Computed values

When ScHf2Al9 intermetallic (space group P4/mmm) is calculated with r²SCAN, the states at Fermi level with spin-orbit coupling is 0.33 per eV per atom and the cohesive energy with spin-orbit coupling is 4.47 eV/atom.

When glassy (Ta2O5)0.242(TiO2)0.41(ZrO2)0.348 is calculated with r²SCAN (remark: a learned potential made the glass), the static dielectric constant is 22.511.

When amorphous Si0.92Ti0.08O1.15N0.567 is calculated with HSE06 (remark: a learned potential made the glass), the computed gap with tail states is 3.488 eV.

We ran r²SCAN on K2AsS3 (space group C2/m) and found that its bulk modulus is 17 GPa.

When the 1L-WSe2–a-Ti0.6Ca0.4O1.6 interface is calculated with r²SCAN with hybrid band edges (remark: a learned potential made the glass; this method failed its lab check), the electron barrier is 1.178 eV and the hole barrier is 2.547 eV.

When lanthanum platinum oxide (LaPtO4) (space group P-1) is calculated with r²SCAN, the lowest optical phonon at the zone centre (negative if imaginary) is 42.97 cm⁻¹.

We ran r²SCAN on ZrCu3Zn intermetallic (space group P21/m) and found that its resistivity times mean free path along worst axis is 25.6 ×10⁻¹⁶ Ω m².

We ran TASK on Mg3BN3 (space group P4/mmm) (biaxial ε∥ = -2%, (001) plane) and found that its median energy of the optical transitions is 9.350 eV.

We ran PBEsol on a (010) slab of hafnium titanium germanide (Hf2Ti3Ge4) (space group P21/c) (film thickness 10.3 Å) and found that its work function is 3.49 eV.

When ZrAgAuZn intermetallic (space group F-43m) is calculated with r²SCAN, the absorption of a small sphere in water (400 to 700 nm) is 19 μm²/μm³ and the absorption of a small sphere in water (700 to 1350 nm) is 5.1 μm²/μm³.

When electrons in Dy2O2(CN2) (space group P-3m1) is calculated with HSE06, the highest power factor over relaxation time (with a coefficient of at least 100 microvolt per K, 600 K) is 11 ×10¹⁰ W/(m K² s).

We ran r²SCAN+rVV10 on CuN3 (space group I41/amd) and found that its bulk modulus is 22 GPa. Experimentally, CuN3 (I41/a) has a bulk modulus of 23 GPa.

When a (102) slab of zinc beryllium oxide (ZnBeO2) (space group I-42d) (outermost layer O, subsurface Zn2Be2O2, from the bulk band edges) is calculated with r²SCAN, the surface electron affinity is 3.33 eV.

We ran r²SCAN on BeMg2B3CN (space group P3m1) and found that its computed band gap is 0.00 eV.

We ran r²SCAN+rVV10 on Cu2InAlTe4 (space group I-4) and found that its energy above hull is 2 meV/atom, its cohesive energy is 3.45 eV/atom, its density is 5.70 g/cm³ and its formation energy with spin-orbit coupling is -0.354 eV/atom.

We ran r²SCAN on Sn_{i} diffusion in wurtzite GaN (charge state +2) (remark: this method missed its lab check) and found that its migration barrier (within the (0 0 1) plane) is 1.33 eV.

When yttrium nickel arsenide (YNi4As2) (space group R-3m) is calculated with r²SCAN, the permittivity at 633 nm (ε1) is -2.2 and the permittivity at 633 nm (ε2) is 14.

We ran r²SCAN + spin-orbit coupling on hexagonal GeSb4Te7 (space group P-3m1) (remark: The undoped crystal's own electrons and holes change the coefficient by 10 μV/K or more up to 10¹⁸ per cm³ at 300 K, up to 10¹⁹ at 600 K and up to 10²⁰ at 900 K, and the second set's often at heavier doping and lower temperature too. Those values hang on the gap, and on giving electrons and holes the same relaxation time. r2SCAN usually makes a gap too narrow. HSE06 gives these bands a gap of 0.10 eV) and found that its undoped conductivity over relaxation time (a, 600 K) is 2.1 ×10¹⁸ per Ω m s and its undoped conductivity over relaxation time (a, 900 K) is 4.8 ×10¹⁸ per Ω m s.

When TaPtPd4 intermetallic (space group P2/m) is calculated with MACE-MPA-0 (machine-learned potential), the volume is 15.6 Å³/atom.

We ran DD-r²SCANH with spin-orbit coupling on barium indium oxide (Ba2In2O5) (space group Ima2) and found that its computed band gap is 3.09 eV. Experimentally, it has an optical gap of 2.94 eV (at an unstated temperature, by diffuse reflectance spectroscopy, on a polycrystal).

We ran r²SCAN+rVV10 on Im-3m Fe(111) on P63/mmc Zn(0001) and found that its work of separation is 3.20 J/m², its shortest distance across is 2.46 Å and its contact potential is -0.436 eV.

When the interface between Y3Cr and a-HfO2 is calculated with r²SCAN with HSE06 band edges (remark: a learned potential made the glass; doubtful), the hole barrier is 4.575 eV.

When Er replacing Mg in MgSiO3 perovskite is calculated with r²SCAN with HSE06 band edges (remark: further charges may be stable), the unpaired electrons outside 4f shells (charge +1) is 0.00 and the unpaired electrons outside 4f shells (charge 0) is 1.

We ran PET-OMat-S (machine-learned potential) on GaInAg2SeTe3 (space group P1) (pressurized to 6 GPa) and found that its volume is 27.2 Å³/atom.

We ran r²SCAN+U+rVV10 on W6NaCCl18 (space group P1) and found that its electron mass (at 20° from a) is 14 m_e, its electron mass (at 29° from the normal to the ac plane) is 19 m_e and its electron mass (at 7° from [1−11]) is 22 m_e.

We ran r²SCAN on manganese arsenide (Mn5As) (space group C2/m) and found that its nearest neighbours (Mn–Mn) is 2.61 Å and its nearest neighbours (Mn–As) is 2.68 Å.

We ran HSE06 on LaMgAsO (space group P4/nmm) and found that its computed least direct gap is 1.95 eV, its density is 5.18 g/cm³ and its energy above competing phases is 138 meV/atom.

We ran r²SCAN+U on MnSr2O3Cl (space group P4/nmm) and found that its mean Bader charge (Sr) is 1.59 e, its mean Bader charge (Mn) is 1.74 e, its mean Bader charge (O) is -1.37 e and its mean Bader charge (Cl) is -0.82 e.

When Nb(110) on Si-ended RuSi(111) (caesium chloride structure) is calculated with r²SCAN+rVV10 (remark: this method failed its lab check), the work of separation is 3.94 J/m², the work of adhesion (at most twice the metal's surface energy) is 3.94 J/m² and the contact angle is 54 degrees.

When Li replacing Mg in wurtzite-derived Mg2PN3 is calculated with r²SCAN, against HSE06's band edges, the defect's acceptor level, above the valence-band top is 0.63 eV and the defect's deepest level, from the nearer band edge is 0.63 eV.

When the (100) surface of Y2Fe2Si2C (space group C2/m) (ending in Si over Fe) is calculated with r²SCAN, the work function is 4.54 eV.

We ran PBEsol on Sc4Te3Se (space group Pm-3m) (Imma ordering, 50% unlike pairs) and found that its volume is 23.3 Å³/atom.